Computed values

Q: What does r2SCAN+U give for orthorhombic perovskite TiNdO3 (temperature: 300 K)?
A: The lattice thermal conductivity along the a axis is 5.4 W/(m·K), the lattice thermal conductivity along [010] is 5.8 W/(m·K) and the lattice thermal conductivity along [001] is 6.3 W/(m·K).

Task: estimate the r²SCAN result for tetragonal dimagnesium titanate (temperature: 300 K).
Answer: lattice component of thermal conductivity (κ_l) 13 W/(m·K), k_L (no isotope scattering) 13 W/(m·K), lattice thermal conductivity at a grain size of 100 nm 6.5 W/(m·K), lattice thermal diffusivity 4.5 mm²/s, volumetric heat capacity at constant volume 2.82 MJ/(m³ K) and mode-heat-capacity-weighted average anharmonic linewidth as a percentage of frequency 1.7

Q: What does r²SCAN give for arsenopyrite-type FeAsSe (temperature: 300 K)?
A: The lattice component of thermal conductivity (κ_l) is 25 W/(m·K), the k_L (no isotope scattering) is 27 W/(m·K), the lattice thermal conductivity at a grain size of 100 nm is 14 W/(m·K), the lattice thermal diffusivity is 10 mm²/s, the volumetric heat capacity at constant volume is 2.38 MJ/(m³ K) and the mode-heat-capacity-weighted average anharmonic linewidth as a percentage of frequency is 0.25.

Q: What does r2SCAN+rVV10 give for GaInSeS (P-3m1) (temperature: 600 K)?
A: The lattice component of thermal conductivity (κ_l) is 6.0 W/(m·K), the k_L (no isotope scattering) is 6.0 W/(m·K), the lattice thermal conductivity at a grain size of 100 nm is 3.9 W/(m·K), the lattice thermal diffusivity is 3.7 mm²/s, the volumetric heat capacity at constant volume is 1.59 MJ/(m³ K) and the mode-heat-capacity-weighted average anharmonic linewidth as a percentage of frequency is 1.5.

Task: estimate the r²SCAN result for chromium uranium selenide (CrUSe3) (Pnma) (temperature: 600 K).
Answer: lattice thermal conductivity along the a axis 0.71 W/(m·K), lattice thermal conductivity along [010] 0.65 W/(m·K) and lattice thermal conductivity along [001] 0.55 W/(m·K)

Task: estimate the r2SCAN+U result for manganese niobium oxide (MnNbO4) (C2/m) (temperature: 300 K).
Answer: lattice thermal conductivity along the a axis 8.7 W/(m·K), lattice thermal conductivity along [010] 9.9 W/(m·K) and lattice thermal conductivity along [001] 4.7 W/(m·K)

Task: estimate the r²SCAN result for Pb2GeSe4O12 (P21/c) (temperature: 600 K).
Answer: lattice thermal conductivity along the a axis 1.0 W/(m·K), lattice thermal conductivity along [010] 0.79 W/(m·K) and lattice thermal conductivity along [001] 1.1 W/(m·K)

Q: What does r2SCAN+U give for BiFeO4 (I41md) (at 300 K)?
A: The lattice component of thermal conductivity (κ_l) is 11 W/(m·K), the k_L (no isotope scattering) is 11 W/(m·K), the lattice thermal conductivity at a grain size of 100 nm is 6.7 W/(m·K), the lattice thermal diffusivity is 4.2 mm²/s, the volumetric heat capacity at constant volume is 2.68 MJ/(m³ K) and the mode-heat-capacity-weighted average anharmonic linewidth as a percentage of frequency is 1.8.

Q: What does r²SCAN give for neodymium manganese gallium sulfide (Nd3MnGaS7) (P63) (temperature: 600 K)?
A: The lattice component of thermal conductivity (κ_l) is 1.0 W/(m·K), the k_L (no isotope scattering) is 1.0 W/(m·K), the lattice thermal conductivity at a grain size of 100 nm is 0.86 W/(m·K), the lattice thermal diffusivity is 0.56 mm²/s, the volumetric heat capacity at constant volume is 1.82 MJ/(m³ K) and the mode-heat-capacity-weighted average anharmonic linewidth as a percentage of frequency is 5.5.

Q: What does r²SCAN give for sodium zinc phosphide (NaZnP) (P4/nmm) (temperature: 300 K)?
A: The lattice thermal conductivity along the a axis is 3.6 W/(m·K), the lattice thermal conductivity along [010] is 3.6 W/(m·K) and the lattice thermal conductivity along [001] is 2.2 W/(m·K).

Q: What does r²SCAN give for Sm2SiO4Se (Pbcm) (temperature: 300 K)?
A: The lattice component of thermal conductivity (κ_l) is 2.7 W/(m·K), the k_L (no isotope scattering) is 2.8 W/(m·K), the lattice thermal conductivity at a grain size of 100 nm is 2.1 W/(m·K), the lattice thermal diffusivity is 1.3 mm²/s, the volumetric heat capacity at constant volume is 2.11 MJ/(m³ K) and the mode-heat-capacity-weighted average anharmonic linewidth as a percentage of frequency is 1.6.

Q: What does r2SCAN+rVV10 give for αII-oxovanadium(V) phosphate (temperature: 300 K)?
A: The lattice thermal conductivity along the a axis is 13 W/(m·K), the lattice thermal conductivity along [010] is 13 W/(m·K) and the lattice thermal conductivity along [001] is 3.9 W/(m·K).

Task: estimate the r²SCAN result for Ge3P4 (P-43m) (temperature: 300 K).
Answer: lattice component of thermal conductivity (κ_l) 25 W/(m·K), k_L (no isotope scattering) 30 W/(m·K), lattice thermal conductivity at a grain size of 100 nm 12 W/(m·K), lattice thermal diffusivity 14 mm²/s, volumetric heat capacity at constant volume 1.79 MJ/(m³ K) and mode-heat-capacity-weighted average anharmonic linewidth as a percentage of frequency 0.28

Task: estimate the r2SCAN+U result for niobium vanadium oxide (NbV2O6) (P1) (temperature: 300 K).
Answer: lattice thermal conductivity along the a axis 9.6 W/(m·K), lattice thermal conductivity along [010] 8.3 W/(m·K) and lattice thermal conductivity along [001] 9.1 W/(m·K)

Task: estimate the r²SCAN result for gadolinium oxyselenide (P-3m1) (temperature: 600 K).
Answer: lattice component of thermal conductivity (κ_l) 6.1 W/(m·K), k_L (no isotope scattering) 6.2 W/(m·K), lattice thermal conductivity at a grain size of 100 nm 4.6 W/(m·K), lattice thermal diffusivity 2.7 mm²/s, volumetric heat capacity at constant volume 2.22 MJ/(m³ K) and mode-heat-capacity-weighted average anharmonic linewidth as a percentage of frequency 2.8

Task: estimate the r²SCAN result for CdAl2SeS3 (P1) (at 600 K).
Answer: lattice thermal conductivity along the a axis 2.9 W/(m·K), lattice thermal conductivity along [010] 2.8 W/(m·K) and lattice thermal conductivity along [001] 3.1 W/(m·K)

Task: estimate the r2SCAN+rVV10 result for yttrium silver telluride (YAgTe2) (P-421m) (temperature: 300 K).
Answer: lattice thermal conductivity along the a axis 1.1 W/(m·K), lattice thermal conductivity along [010] 1.1 W/(m·K) and lattice thermal conductivity along [001] 1.1 W/(m·K)

Task: estimate the r²SCAN result for beta-NaFeO2-type zinc germanium dinitride (temperature: 300 K).
Answer: lattice thermal conductivity along the a axis 62 W/(m·K), lattice thermal conductivity along [010] 64 W/(m·K) and lattice thermal conductivity along [001] 66 W/(m·K)

Task: estimate the r²SCAN result for Th2N2Se (P-3m1) (temperature: 600 K).
Answer: lattice thermal conductivity along the a axis 8.8 W/(m·K), lattice thermal conductivity along [010] 8.8 W/(m·K) and lattice thermal conductivity along [001] 3.8 W/(m·K)

Q: What does r²SCAN give for MgCr5Se8 (F-43m) (at 600 K) (remark: metallic, and in good metals electrons carry most of the heat; the lattice part leaves out scattering by electrons, so may be too high)?
A: The lattice component of thermal conductivity (κ_l) is 2.1 W/(m·K), the k_L (no isotope scattering) is 2.1 W/(m·K), the lattice thermal conductivity at a grain size of 100 nm is 1.6 W/(m·K), the lattice thermal diffusivity is 1.1 mm²/s, the volumetric heat capacity at constant volume is 1.88 MJ/(m³ K) and the mode-heat-capacity-weighted average anharmonic linewidth as a percentage of frequency is 2.6.

Q: What does r2SCAN+rVV10 give for magnesium gallium aluminum telluride (MgGaAlTe4) (I-4) (temperature: 300 K)?
A: The lattice thermal conductivity along the a axis is 4.3 W/(m·K), the lattice thermal conductivity along [010] is 4.3 W/(m·K) and the lattice thermal conductivity along [001] is 5.7 W/(m·K).

Task: estimate the r²SCAN result for SrCa3Si2 (Pmc21) (at 300 K).
Answer: lattice thermal conductivity along the a axis 1.8 W/(m·K), lattice thermal conductivity along [010] 1.6 W/(m·K) and lattice thermal conductivity along [001] 1.7 W/(m·K)

Q: What does r2SCAN+rVV10 give for YbO2H2Cl (P21/m) (temperature: 300 K)?
A: The lattice component of thermal conductivity (κ_l) is 5.0 W/(m·K), the k_L (no isotope scattering) is 5.1 W/(m·K), the lattice thermal conductivity at a grain size of 100 nm is 3.6 W/(m·K), the lattice thermal diffusivity is 2.1 mm²/s, the volumetric heat capacity at constant volume is 2.43 MJ/(m³ K) and the mode-heat-capacity-weighted average anharmonic linewidth as a percentage of frequency is 5.6.

Q: What does r²SCAN give for Sr3InB3O9 (R-3) (temperature: 300 K)?
A: The lattice component of thermal conductivity (κ_l) is 1.8 W/(m·K), the k_L (no isotope scattering) is 1.8 W/(m·K), the lattice thermal conductivity at a grain size of 100 nm is 1.6 W/(m·K), the lattice thermal diffusivity is 0.80 mm²/s, the volumetric heat capacity at constant volume is 2.30 MJ/(m³ K) and the mode-heat-capacity-weighted average anharmonic linewidth as a percentage of frequency is 3.1.

Task: estimate the r2SCAN+rVV10 result for Ba3Sb2P (P-62m) (temperature: 300 K).
Answer: lattice thermal conductivity along the a axis 1.7 W/(m·K), lattice thermal conductivity along [010] 1.7 W/(m·K) and lattice thermal conductivity along [001] 2.2 W/(m·K)

Q: What does r²SCAN give for silver indium disulfide (R-3m) (temperature: 300 K)?
A: The lattice component of thermal conductivity (κ_l) is 4.0 W/(m·K), the k_L (no isotope scattering) is 4.0 W/(m·K), the lattice thermal conductivity at a grain size of 100 nm is 3.1 W/(m·K), the lattice thermal diffusivity is 2.5 mm²/s, the volumetric heat capacity at constant volume is 1.59 MJ/(m³ K) and the mode-heat-capacity-weighted average anharmonic linewidth as a percentage of frequency is 3.3.

Q: What does r2SCAN+rVV10 give for SnB2O3F2 (P31m) (temperature: 300 K)?
A: The lattice component of thermal conductivity (κ_l) is 11 W/(m·K), the k_L (no isotope scattering) is 11 W/(m·K), the lattice thermal conductivity at a grain size of 100 nm is 6.3 W/(m·K), the lattice thermal diffusivity is 4.4 mm²/s, the volumetric heat capacity at constant volume is 2.45 MJ/(m³ K) and the mode-heat-capacity-weighted average anharmonic linewidth as a percentage of frequency is 1.1.

Q: What does r2SCAN+rVV10 give for zinc tungsten oxide (C2/c) (temperature: 300 K)?
A: The lattice thermal conductivity along the a axis is 9.7 W/(m·K), the lattice thermal conductivity along [010] is 1.4 W/(m·K) and the lattice thermal conductivity along [001] is 9.4 W/(m·K).
In the lab, ZnWO4 (P2/c) shows a thermal conductivity of 4.76 W/(m K) (along a, 300 K, steady-state longitudinal heat flow) and a thermal conductivity of 4.54 W/(m K) (along c, 300 K, steady-state longitudinal heat flow).

Task: estimate the r²SCAN result for BiCaO2Cl (P21/m) (temperature: 600 K).
Answer: lattice thermal conductivity along the a axis 0.86 W/(m·K), lattice thermal conductivity along [010] 2.6 W/(m·K) and lattice thermal conductivity along [001] 1.6 W/(m·K)

Q: What does r2SCAN+U give for CoFeCrO4 (Imma) (at 600 K)?
A: The lattice component of thermal conductivity (κ_l) is 12 W/(m·K), the k_L (no isotope scattering) is 12 W/(m·K), the lattice thermal conductivity at a grain size of 100 nm is 7.5 W/(m·K), the lattice thermal diffusivity is 3.4 mm²/s, the volumetric heat capacity at constant volume is 3.68 MJ/(m³ K) and the mode-heat-capacity-weighted average anharmonic linewidth as a percentage of frequency is 1.9.

Q: What does r2SCAN+rVV10 give for AsS2 (P21) (temperature: 300 K)?
A: The lattice thermal conductivity along the a axis is 1.7 W/(m·K), the lattice thermal conductivity along [010] is 1.2 W/(m·K) and the lattice thermal conductivity along [001] is 1.9 W/(m·K).

Task: estimate the r²SCAN result for Ga3In2P3S3 (Pmm2) (temperature: 300 K).
Answer: lattice thermal conductivity along the a axis 12 W/(m·K), lattice thermal conductivity along [010] 3.6 W/(m·K) and lattice thermal conductivity along [001] 5.8 W/(m·K)